DFT results

1. GaBa3N3 [P63/m], temperature: 300 K: r²SCAN median free path (heat carriers) 22 nm, median speed (heat carriers) 1.9 km/s, median lifetime (heat carriers) 13 ps
2. LiZr2N3 [Cmcm]: HSE formation energy -1.49 eV per atom
3. CoRuHfSi [F-43m]: HSE (remark: without LO-TO splitting) highest zone-center phonon frequency 244 cm⁻¹
4. zirconium nitride iodide [R-3m]: r²SCAN shifted to the HSE06 gap + SOC theoretical onset above band gap 1.45 eV, onset of direct absorption at 10 per μm 3.16 eV, direct absorption at 589 nm 0.00 per μm, efficiency of an ideal solar cell 0.5 μm thick by direct absorption 4.1 %
5. CrCo2Se4 [P-42m]: rVV10 lowest optical phonon at the zone centre (negative if imaginary) 70.60 cm⁻¹
6. Pt4Pd3Fe [I4/mmm]: r²SCAN + SOC magnetic anisotropy constant 7.43 MJ/m³, magnetic anisotropy energy 5.5 meV per magnetic atom, magnetic anisotropy field 31 T, magnetic hardness parameter 5.05, bound on the energy product 73 kJ/m³, spin magnetisation 0.60 T
7. Co2Re [Fd-3m]: r²SCAN bulk modulus 295 GPa
8. CaFeOSe [Cmc21]: r²SCAN electron density of states mass 4.9 m_e, effective density of conduction states at 300 K 2.7e+20 per cm³, distance to the next conduction band of its spin 0.19 eV, hole mass 25 m_e, hole density of states mass 26 m_e, effective density of valence states at 300 K 3.4e+21 per cm³
9. InTl2K3O6 [C2/m]: MACE-MPA-0 (machine-learned potential) (remark: without LO-TO splitting) highest zone-center phonon frequency 410 cm⁻¹
10. film of Fm-3m Pt(110) on R3m CsGeI3(11-20): r²SCAN+rVV10 (remark: this method failed a lab check: work of separation) work of separation 1.33 J/m²
11. Nb2LiNaSe4 [P-3m1], temperature: 600 K: r²SCAN frequency below which heat is carried in 100 nm grains (50%) 98 cm-1, frequency below which heat is carried in 100 nm grains (90%) 138 cm-1
12. PuCa2Br6 [R-3]: r²SCAN+rVV10 formation energy -2.06 eV per atom
13. Ta4C2AsP [P-6m2]: r²SCAN mean interband ε2 from 800 to 2500 nm 30
14. MnSrBaSe3 [Pnma]: r²SCAN+rVV10 (remark: without LO-TO splitting) highest zone-center phonon frequency 236 cm⁻¹
15. CmSbO4 [P21/c]: r²SCAN theoretical band gap 1.86 eV
16. CaIrAlSi2 [I-4m2]: r²SCAN plasma frequency 4.11 eV, rms Fermi velocity 6.62 ×10⁵ m/s, resistivity times mean free path 20.0 ×10⁻¹⁶ Ω m², lowest plasma frequency 3.18 eV, highest plasma frequency 4.50 eV, resistivity times mean free path along best axis 16.9 ×10⁻¹⁶ Ω m²
17. CuPtLa2 [Amm2]: r²SCAN elastic constant (C44) 10.7 GPa, elastic constant (C55) 20.6 GPa, elastic constant (C66) 13.5 GPa
18. TiHfSe2Te2 [P2/m], [010] axis strained uniaxially by +2%: rVV10 lattice constant a 6.485 Å, lattice constant b 3.849 Å, lattice constant c 6.567 Å, density 6.489 g/cm³, mean distance to the nearest neighbour 2.702 Å, shortest distance from Hf to its first shell of neighbours 2.703 Å
19. Gd3FeO6 [Cmc21]: r²SCAN+U mean spins with what they induce (Fe) 5 μB
20. SrNiS2O8 [R-3]: HSE sizes of the largest moments within atomic spheres (Ni) 1.76 μB
21. Cd4As2I3 [Pa-3]: revPBE+D3 volume 29.9 Å³ per atom [experiment: volume = 30.46 Å³/atom (diffraction)]
22. Sr3SbN [P63/mmc], p-type conduction: r²SCAN + SOC highest power factor over relaxation time (with a coefficient of at least 100 microvolt per K, 300 K) 2.4 ×10¹⁰ W/(m K² s), highest power factor over relaxation time (with a coefficient of at least 100 microvolt per K, 600 K) 7.0 ×10¹⁰ W/(m K² s), highest power factor over relaxation time (with a coefficient of at least 100 microvolt per K, 900 K) 15 ×10¹⁰ W/(m K² s)
23. Zn4Rh3Ru3Cr2 [Pmmm], 1/1 superlattice: MACE-MPA-0 (machine-learned potential) formation energy -0.11 eV per atom
24. InTm3S6 [Pnnm]: r²SCAN mean electron effective mass 0.54 electron masses